Crystal & Space group & System & Method & Remark & Cell volume per atom [Å³/atom] & measured \\
\hline
PH2F3 & R3 & - & r2SCAN+D4 & - & 13.3 & - \\
AlCu$_{3}$ & Pmm2 & - & EAM (force field) & doubtful: it relaxed to a cell whose proportions differ from the given one's by over 8% & 13.1 & - \\
LiAuSb & F-43m & - & GGA-PBEsol & - & 20.7 & - \\
K$_{2}$Mg$_{2}$O$_{3}$ & P2$_{1}$/c & - & r2SCAN+rVV10 & - & 14.8 & - \\
AuI$_{2}$Br & P$\bar{4}$2$_{1}$m & NM calculation & r2SCAN+rVV10 & - & 34.3 & - \\
FeGa$_{4}$ & Im$\bar{3}$m & - & PBE+rVV10L & doubtful & 16.9 & - \\
Mn$_{2}$CoNiSb$_{2}$ & P$\bar{4}$m2 & - & r²SCAN & - & 16.8 & - \\
rock-salt NaBr & Fm$\bar{3}$m & - & r2SCAN+D3(BJ) & - & 25.6 & volume 26.65 Å³/atom (305 K, diffraction) \\
BAlN$_{2}$ & P$\bar{4}$m2 & - & GGA-PBEsol & - & 8.1 & - \\
Ba2PtTiO6 & Fm-3m & - & HSE & - & 12.7 & - \\
antiperovskite Sc3InC & Pm-3m & - & revTPSS & - & 18.6 & - \\
Pd$_{6}$Tl$_{2}$B & Fm$\bar{3}$m & - & r²SCAN & - & 15.7 & - \\
Y$_{2}$Cu$_{2}$Tl & Cmmm & - & r²SCAN & - & 21.5 & - \\
NaLiTa$_{2}$O$_{4}$ & R3m & - & r²SCAN & - & 10.2 & - \\
WO$_{3}$N$_{2}$H$_{4}$ & P3$_{2}$21 & - & r2SCAN+rVV10 & - & 8.8 & volume 8.96 Å³/atom (100 K, diffraction) \\
monoclinic ZrO2 & P21/c & - & GGA-PBEsol & - & 11.6 & volume 11.73 Å³/atom (298 K, diffraction) \\
CoTe & P6$_{3}$/mmc & +1.5% equibiaxial strain in (0001) & r2SCAN+SOC & - & 17.6 & - \\
Mn$_{3}$Ru$_{3}$Si$_{2}$P & P$\bar{6}$2m & - & r²SCAN & - & 13.4 & - \\
LiCo$_{2}$Mn$_{3}$O$_{8}$ & C2/m & - & r²SCAN & - & 9.9 & - \\
rhombohedral Sb & R-3m & - & SevenNet-0 (machine-learned potential) & - & 32.1 & volume 30.14 Å³/atom (diffraction) \\
YV4Fe8 & I4/mmm & - & GGA-PBE & - & 13.0 & - \\
Cs2HfCl6 & Fm-3m & - & r2SCAN+U & - & 32.1 & - \\
LiMnO$_{2}$ & I4$_{1}$/a & - & r2SCAN+U & - & 9.2 & LiMnO2 (Pmmn): volume 9.23 Å³/atom (diffraction) \\
NaCl-type SrSe & - & uniaxial strain ∥ [110]: -0.8% & LDA & - & 28.8 & unstrained SrSe (Fm-3m): volume 30.23 Å³/atom (diffraction) \\
diamond (C) & - & -1% equibiaxial strain in (001) & LDA & - & 5.4 & unstrained C (Fd-3m): volume 5.67 Å³/atom (diffraction) \\
Ni$_{2}$FeSbO$_{6}$ & R$\bar{3}$ & - & r2SCAN+U & - & 10.5 & - \\
body-centered tetragonal In & - & under 1 GPa pressure & GGA-PBE & - & 26.8 & In (I4/mmm) at ambient pressure: volume 26.02 Å³/atom (diffraction) \\
Li$_{2}$NiMnO$_{4}$ & I$\bar{4}$m2 & - & r2SCAN+U & - & 8.5 & - \\
Zn$_{2}$SeTe & P$\bar{4}$m2 & -1.2% equibiaxial strain in (001) & MACE-MPA-0 (machine-learned potential) & - & 26.5 & - \\
NaLiMgSi & F-43m & - & r²SCAN & - & 18.0 & - \\
Ta & Im$\bar{3}$m & under 4 GPa pressure & GGA-PBEsol & - & 17.4 & Ta (Im-3m) at ambient pressure: volume 18.01 Å³/atom (diffraction) \\
RbBBrF$_{3}$ & Pmn2$_{1}$ & - & r2SCAN+rVV10 & - & 21.3 & - \\